Sc3Hf3MnTeSe (space group P-6) was studied in PBEsol, where its near-Fermi-level density of states (DOS, window half-width ≈ 0.4 eV) equals 0.970 states/eV per atom, its spin polarization ratio near the Fermi energy equals -0.28 %, its largest atomic spin magnetic moment equals 0.538 μ_B, its magneto-crystalline anisotropy energy per atom (positive values indicate an easy axis) equals -0.044 meV/atom, its K_u equals -0.362 MJ/m³ and its local orbital moment on the most magnetic species equals -0.013 μ_B.

Within r²SCAN+rVV10, CrGeOS (space group Amm2) is found to have an incompressibility of 48 GPa.

In7Al (space group Fm-3m) was studied in r2SCAN, where its bare intraband plasma frequency ħω_p equals 10.72 eV, its energy of the lowest-lying plasmon equals 11.32 eV, its localized surface plasmon resonance quality factor −ε_1/ε_2 at 633 nm equals 3.0, its solar energy absorption of an opaque layer equals 9 %, its VLT (10 nm film) equals 13 % and its average interband ε₂ between 800 and 2500 nm equals 37.

Within HSE06, rock-salt TiN (space group Fm-3m) is found to have a mean atomic volume of 9 Å³/atom. When it is measured, the volume is 9.51 Å³/atom (diffraction).

the TaN (100) [Fm-3m]/HgCdO2 (010) [C2/m] interface was studied in r²SCAN+rVV10, where its minimum atom–atom distance between film and substrate equals 1.74 Å and its interface dipole barrier equals -1.13 eV.

Within HSE06, Ba2Mg2ScBi4 (space group C2/m) is found to have a near-Fermi-level density of states (DOS, window half-width ≈ 0.2 eV) of 0.175 states/eV per atom.

LiScAs2O7 (space group C2) was studied in r2SCAN (remark: has imaginary modes), where its high-frequency relative permittivity equals 3.21, its optical refractive index equals 1.79, its optical birefringence equals 0.021, its electronic zero-frequency reflectivity R(0) equals 0.080, its electronic polarisability equals 13.9 Å³ per formula unit and its maximum polar-mode LO frequency ω_LO equals 1007 cm-1.

Within HSE06, V2O5 (space group C2/m) is found to have a computed energy band gap of 3.3 eV. Measurements on V2O5 (Pmmn) find a band gap of 2.4 eV.

The O vacancy (V_O) in TiSnO4 (space group Cmmm) (lattice site 4j, frac. coords. 0 0.19 0.5, grown under conditions where the defect forms most readily) was studied in r²SCAN with HSE06 band edges (remark: further charges may be stable; By its imaginary polar vibration the perfect crystal would distort at 0 K, and these numbers are for the undistorted form), where its formation energy with the Fermi level at midgap equals -0.60 eV.

A substitutional F impurity at the O site (F_O) in perovskite YGaO3 (space group Pnma) (position 8d, fractional coordinates 0.2, 0.55, 0.7, growth limit with the lowest E_form for this defect) was studied in r²SCAN with HSE06 band edges, where its charge-state +1 formation energy (E_F at the VB maximum) equals -2.81 eV and its charge-state -1 formation energy (E_F at the VB maximum) equals 8.59 eV.

Within r²SCAN+rVV10, a free-standing 2D crystal of ordered W0.5Mo0.5S2 is found to have an E_vac − E_VBM of 6.1 eV.

Y3MgZn (space group Cmcm) was studied in r2SCAN, where its magnetization M equals 0.0 μB per atom.

Within r²SCAN+U, CoAl3O6 (space group R32) is found to have a magnetization M of 0.0 μB per atom.

Within r²SCAN+U, Y2NiFeO6 (space group P21/c) is found to have an EFG tensor eigenvalue V_zz for Y of -6.79 ×10²¹ V/m², a η_Q(Y) of 0.25, an EFG tensor eigenvalue V_zz for Ni of 1.67 ×10²¹ V/m², a η_Q(Ni) of 0.16, a Ni NQCC (absolute value) of 6.55 MHz and a frequency of the uppermost Ni NQR line of 3.29 MHz.

Within r2SCAN, Pt3B (space group Imm2) is found to have a CIELAB lightness L* of 81, an a* (CIELAB colour) of 1, a CIE b* of 8 and a chroma in the CIE L*a*b* colour space of 8.

AgB2AsO6 (space group C2/c) was studied in r²SCAN+rVV10, where its mean atomic volume equals 12 Å³/atom.